Y$_4$CTe$_2$Se (space group P2/m) was studied in r2SCAN, where its formation energy equals -1.47 eV/atom.
Within r2SCAN+U+rVV10 and HSE06, VCl$_3$ (space group P$\bar{1}$) is found to have a highest polar longitudinal frequency of 403 cm-1.
Within r2SCAN, BaLa2Ni9 (space group R-3m) is found to have a theoretical band gap of 0.00 eV.
pyrite-type PdAs$_2$(110)/orthorhombic ScAlN$_2$(010) [wurtzite (10-10)] was studied in r2SCAN+rVV10, where its shortest distance across equals 1.88 Å and its interface dipole equals 2.73 eV.
Within r2SCAN+rVV10, Na$_2$Cu$_2$NpTe$_4$ (space group P$\bar{1}$) is found to have a volume of 27.1 Å³/atom.
MgIrO$_4$ (space group Pnc2) (at 300 kelvin) was studied in r2SCAN, where its lattice thermal conductivity within one 100 nm grain (a) equals 6.3 W/(m K), its lattice thermal conductivity within one 100 nm grain (b) equals 12 W/(m K) and its lattice thermal conductivity within one 100 nm grain (c) equals 17 W/(m K).
Within r2SCAN+rVV10, SrGdCuTe$_2$Se (space group Cmcm) is found to have a Neel temperature of 1.5 K, a mean field temperature of 3.1 K, a Curie Weiss temperature of -2.1 K, a magnon bandwidth of 0.26 meV and a fastest magnon speed of 0.16 km/s.
Within PET-OMAD-S (machine-learned potential), TiTa4 (space group R-3m) (remark: without LO-TO splitting) is found to have a highest zone-center phonon frequency of 192 cm-1.
The Lu 4d5/2 core level of M'-LuTaO$_4$ was studied in HSE06, where its binding energy from the valence band top equals 187.73 eV.
KFeAlF$_6$ (space group C2/c) was studied in r2SCAN+U, where its electrons per atom (filled shells, F 2p) equals 5.7 and its band centre from the valence band top (filled shells, F 2p) equals -5.19 eV.
Within r2SCAN, Si as a dilute alloying solute in AlTi$_4$N$_3$ (space group P6$_3$/mmc) (remark: it replaces Al) is found to have a heat of solution at saturation of 0.26 eV and a change of volume of -3.0 Å³ per solute atom.
The 237Np Mössbauer parameters of Ca$_3$NpPu$_2$N$_6$ (space group C2/m) was studied in r2SCAN, where its isomer shift against NpAl2 (Np) equals -24 mm/s.
TaN(10$\bar{1}$0) (P$\bar{6}$m2)/cubic ZnSe(110) was studied in r2SCAN+rVV10, where its shortest distance across equals 2.15 Å and its interface dipole equals -0.25 eV.
Within r2SCAN+rVV10, Na$_2$ScGaI$_6$ (space group R3) is found to have an electrons per atom (filled shells, Sc 3d) of 1.6, an electrons per atom (filled shells, Ga 4s) of 1.9, a band centre from the valence band top (filled shells, Ga 4s) of -3.33 eV, an electrons per atom (filled shells, Ga 4p) of 1.1, an electrons per atom (filled shells, I 5p) of 5.4 and a band centre from the valence band top (filled shells, I 5p) of -1.90 eV.
Within r2SCAN, the (-111) surface of LuY15Ag16Se32 (space group P1) is found to have a surface energy of 0.56 J/m2.
Within HSE06, foordite (SnNb$_2$O$_6$) is found to have a theoretical band gap of 2.50 eV. In the lab, it shows an optical gap of 2.33 eV (roughly, with about 2.45 eV in most powders from a flux, at an unstated temperature, by diffuse reflectance).
Within r2SCAN, YGa$_3$ (space group R$\bar{3}$m) is found to have a formation energy of -0.57 eV/atom.
the IrN$_2$ (001) surface (space group P2$_1$/c) (thickness t = 6.9 Å) was studied in r2SCAN (remark: doubtful), where its surface energy equals 0.28 J/m2.
MgAg4Au5 (space group P4/mmm) was studied in r2SCAN, where its nearest neighbours (Mg–Au) equals 2.84 Å and its nearest neighbours (Ag–Au) equals 2.85 Å.
Within r2SCAN, La$_2$Ni$_4$Ga$_3$Sn (space group P$\bar{4}$m2) is found to have a resistivity times mean free path along worst axis of 26.0 ×10⁻¹⁶ Ω m².
Within PBEsol, LuCuNO (space group P4/mmm) is found to have a lowest optical phonon at the zone centre (negative if imaginary) of 40.87 cm⁻¹.
body-centered cubic Mo(100)/monoclinic NbTe$_2$(20$\bar{1}$) was studied in r2SCAN+rVV10, where its work of separation equals 2.29 J/m², its shortest distance across equals 2.69 Å and its contact potential equals -1.05 eV.
TaVCSi (space group P$\bar{3}$m1) was studied in PBEsol, where its phonon-limited resistivity at 300 K equals 24.5 μΩ cm.
Ti$_8$PtAg$_3$ (space group P4/mmm) was studied in r2SCAN, where its resistivity times mean free path along worst axis equals 27.0 ×10⁻¹⁶ Ω m².